Computed values

Q: What does r2SCAN+rVV10 give for trigonal KLaPuCl6 (space group P-31c)?
A: The atomic volume is 32.8 Å3/atom.

Q: What does SevenNet-0 (machine-learned potential) give for orthorhombic Mn5Cr (space group Cmmm)?
A: The atomic volume is 11.0 Å3/atom.

Q: What does WC give for monoclinic Ba2BiTaO6?
A: The atomic volume is 15.7 Å3/atom.

Experiment gives C10H16O5 (P1) at ambient pressure a volume of 8.60 Å³/atom (200 K, diffraction).
Q: What does PET-OMAD-S+D3(BJ) (machine-learned potential) give for triclinic C10H16O5 (space group P1) (at 1 GPa)?
A: The atomic volume is 7.5 Å3/atom.